Simulation summary

NiAs-type ScTe in P63/mmc, compare: elements | RPBE | volume calculated with the RPBE functional: 26.57 Å³ per atom | ΔEf (RPBE): -1.121 eV atom⁻¹
Sc4Bi3Se in No. 65, compare: mixture | RPBE | volume calculated with the RPBE functional: 26.53 Å³ per atom | ΔEf (RPBE): -0.831 eV atom⁻¹
BN in F-43m, compare: structure | RPBE | volume calculated with the RPBE functional: 6.05 Å³ per atom | ΔEf (RPBE): -1.006 eV atom⁻¹; vs measured: volume = 5.91 Å³/atom (diffraction), formation enthalpy = -266.1 kJ/mol, or -1.379 eV/atom (cubic (c-BN), 298 K)